DFT results

| compound | symmetry | system | theory | remark | result | experimental value |
|---|---|---|---|---|---|---|
| bilayer with MgI2 on top of ZrNCl | - | - | HSE06 with r²SCAN's spin-orbit shift | - | theoretical lower sheet's gap 2.88 eV; theoretical upper sheet's gap 4.25 eV | - |
| Y2CoZnC | P4/mmm, No. 123 | - | r²SCAN | - | reflectance (450 nm) 50 %; reflectance (550 nm) 51 %; reflectance (633 nm) 47 %; reflectance (650 nm) 48 % | - |
| ordered Mg0.75Zn0.25Se | R-3m, No. 166 | at 2.5 gigapascals | GGA-PBEsol | - | lowest optical phonon at the zone centre (negative if imaginary) 62.26 cm⁻¹; mean lattice thermal conductivity at 300 K 2.198 W/(m K); lattice thermal conductivity across the c axis at 300 K 2.133 W/(m K); lattice thermal conductivity along the c axis at 300 K 2.328 W/(m K); mean lattice thermal conductivity at 300 K with a single isotope of each element 2.228 W/(m K) | - |
| Al3NPSb | P3m1, No. 156 | - | PET-MAD-S 1.6 (machine-learned potential) | - | lowest optical phonon at the zone centre (negative if imaginary) 60.08 cm⁻¹ | - |
| Zn6Ga2Al | C2/m, No. 12 | - | r²SCAN | - | mean Bader basin volume (Zn) 15.9 Å³; mean Bader basin volume (Ga) 20.1 Å³; mean Bader basin volume (Al) 12.0 Å³ | - |
| Y4Sb2PTe | P2/m, No. 10 | - | r²SCAN+rVV10 | - | mean Bader basin volume (Y) 16.4 Å³; mean Bader basin volume (Sb) 40.8 Å³; mean Bader basin volume (P) 34.2 Å³; mean Bader basin volume (Te) 39.2 Å³ | - |
| TlPbSbBr6 | P-31c, No. 163 | - | r²SCAN+rVV10 | - | energy above hull 52 meV/atom; cohesive energy 2.73 eV/atom; density 5.04 g/cm³; formation energy with spin-orbit coupling -0.766 eV/atom | - |
| Nb2Mn3Sn | P6_3/mmc, No. 194 | - | r²SCAN | - | largest spin moment within a sphere 3.21 μB | - |
| Bi2Te3 (bismuth telluride) | R3m, No. 160 | - | r²SCAN+rVV10 | - | bulk modulus 29 GPa | Bi2Te3 (alpha, rhombohedral tetradymite, R-3m): bulk modulus = 32.5 GPa |
| Sr2PtGa7 | P-4m2, No. 115 | - | r²SCAN | - | volume 20 Å³ per atom | - |
| La2Ag15In2 | R-3m, No. 166 | - | r²SCAN | - | nearest neighbours (Ag–Ag) 2.78 Å; nearest neighbours (In–In) 2.92 Å; nearest neighbours (La–Ag) 3.37 Å | - |
| ScNbCo2Bi2 | Pmn21 | at 600 K | r²SCAN | - | cubic forces at classical thermal displacements percent of harmonic 19; four phonon percent of heat carrying phonons scattering 8; tunnelling percent of conductivity 4 | - |
| Bi(SeO3)Cl | P212121 | - | r²SCAN | signs depend on the cell's orientation | ions' part of the Pockels coefficient (r52) 3.51 pm/V; ions' part of the Pockels coefficient (r63) 2.57 pm/V; ions' part of the Pockels coefficient (r41) 1.76 pm/V | - |
| NbGa3 (001) on top of TiO2 (112) [I4_1/amd] | - | - | r²SCAN+rVV10 | this method failed a lab check: work of separation | work of separation 1.43 J/m² | - |
| Cs2SiS3 | C2/m, No. 12 | - | r²SCAN | without LO-TO splitting | top optical phonon 583 cm⁻¹ | - |
| Cu2MgSiSe2S2 | Fmm2, No. 42 | - | r²SCAN | signs depend on the cell's orientation | piezoelectric strain coefficient (d15) -1.5 pC/N; piezoelectric strain coefficient (d24) 5.3 pC/N; piezoelectric strain coefficient (d31) -4.3 pC/N; piezoelectric strain coefficient (d32) 2.2 pC/N; piezoelectric strain coefficient (d33) 3.8 pC/N | - |
| double perovskite Ba2YSbO6 | - | magnesium at the yttrium position (Mg_Y) | r²SCAN with HSE06 band edges | - | transition level above valence band (0/-1) 0.84 eV; transition level below conduction band (0/-1) 4.89 eV | - |
| defect chalcopyrite cadmium gallium telluride | - | - | HSE06+D3 | - | theoretical least direct gap 2.14 eV; theoretical band gap with spin-orbit coupling 1.53 eV; density 5.93 g/cm³; energy above competing phases -15 meV/atom | density = 5.77 g/cm³ (defect chalcopyrite) |
| Pt4S3Se3Te2 | P3m1, No. 156 | in the unit cell of Hf4S3Se3Te2 | HSEsol | doubtful: the gap is so narrow that the bands may be crossed or inverted | theoretical smallest direct gap 0.977 eV | - |
| Cd3GeI8 | R-3m, No. 166 | - | r²SCAN+rVV10 | without LO-TO splitting | top optical phonon 153 cm⁻¹ | - |
| HfTiTa14 | Cmmm | - | r²SCAN | - | absorption of a small sphere in water (400 to 700 nm) 20 μm²/μm³; absorption of a small sphere in water (700 to 1350 nm) 3.1 μm²/μm³ | - |
| KAu11Ga20 | P4/mmm, No. 123 | - | r²SCAN+rVV10 | - | spin polarisation of the current, negative for the minority spin 0.00 %; root-mean-square Fermi velocity 8.53 10⁵ m/s; resistivity times mean free path 15.4 10⁻¹⁶ Ω m²; resistivity times mean free path, along the best axis 11.6 10⁻¹⁶ Ω m²; highest plasma frequency of any direction 6.15 eV | - |
| K2Ag | P6/mmm | - | r²SCAN | - | density 2.72 g/cm³ | - |
| Ba3Cu2O4Cl2 | Pmma, No. 51 | - | r²SCAN+U | - | energy of formation -2.2 eV per atom | - |